DFT results

Task: estimate the r²SCAN result for RbBa2Nb3O10 (P4/mmm).
Answer: magnetic moment 0.00 μ_B/atom

Task: estimate the r²SCAN result for rhombohedral Ca₅Pt₉Si₄ (#166).
Answer: magnetic moment 0.00 μ_B/atom

Q: What does r²SCAN give for Ac2MgSi3O10 (P-1)?
A: The magnetic moment is 0.00 μ_B/atom.

Task: estimate the HSE result for monoclinic Li₃Ni₂RuO₆ (#12).
Answer: magnetic moment 0.00 μ_B/atom

Q: What does r²SCAN give for cubic Laves phase CaRh₂?
A: The magnetic moment is 0.00 μ_B/atom.

Task: estimate the r²SCAN result for PbBiO2Br (I4mm).
Answer: magnetic moment 0.00 μ_B/atom

Task: estimate the GGA-PBE result for tetragonal La₂Ce₂Al₃O₁₀ (#139).
Answer: magnetic moment 0.13 μ_B/atom

Task: estimate the r²SCAN+rVV10 result for tetragonal BeP₂O₄F₄ (#122).
Answer: magnetic moment 0.00 μ_B/atom

Q: What does r²SCAN give for rhombohedral KNbO₃ (#148)?
A: The magnetic moment is 0.00 μ_B/atom.

Task: estimate the r²SCAN+D4 result for tetragonal ThNCl (#129).
Answer: magnetic moment 0.00 μ_B/atom

Q: What does GGA-PBE give for cubic Tl₃VSe₄ (#217)?
A: The magnetic moment is 0.00 μ_B/atom.

Task: estimate the r²SCAN result for trigonal TiMoBAs (#164).
Answer: magnetic moment 0.00 μ_B/atom

Q: What does r²SCAN give for cubic Ba₂FeH₆ (#225)?
A: The magnetic moment is 0.00 μ_B/atom.

Q: What does r²SCAN give for tetragonal Be₂SiO₄ (#122)?
A: The magnetic moment is 0.00 μ_B/atom.

Task: estimate the r²SCAN result for tetragonal TiTa₂O₇ (#119).
Answer: magnetic moment 0.00 μ_B/atom

Q: What does r²SCAN give for cubic CaHgSn₆ (#225)?
A: The magnetic moment is 0.00 μ_B/atom.

Task: estimate the r²SCAN result for Tl2MgF6 (Imma).
Answer: magnetic moment 0.00 μ_B/atom

Q: What does r²SCAN give for Sr2GeTcO6 (Fm-3m)?
A: The magnetic moment is 0.00 μ_B/atom.

Task: estimate the r²SCAN+rVV10 result for monoclinic ordered Na₀.₅Li₁.₅S (#11).
Answer: magnetic moment 0.00 μ_B/atom

Experiment gives Mn3As2 (C2/m) a net moment of 0.198 μB/atom (in a field of 10 kOe, at a low temperature, by magnetometry, on a powder).
Q: What does r²SCAN give for orthorhombic Mn₃As₂ (#72)?
A: The magnetic moment is 0.00 μ_B/atom.

Q: What does GGA-PBE give for cubic MoReO₆ (#225)?
A: The magnetic moment is 0.00 μ_B/atom.

Q: What does r²SCANh give for rhombohedral Ac₃O₄(N₃) (#166)?
A: The magnetic moment is 0.00 μ_B/atom.

Q: What does GGA-PBE give for orthorhombic Nd₂NiPbSb (#25) (remark: 4f moments left out)?
A: The magnetic moment is 0.00 μ_B/atom.

Q: What does r²SCAN give for tetragonal Mg₂SiO₄ (#122)?
A: The magnetic moment is 0.00 μ_B/atom.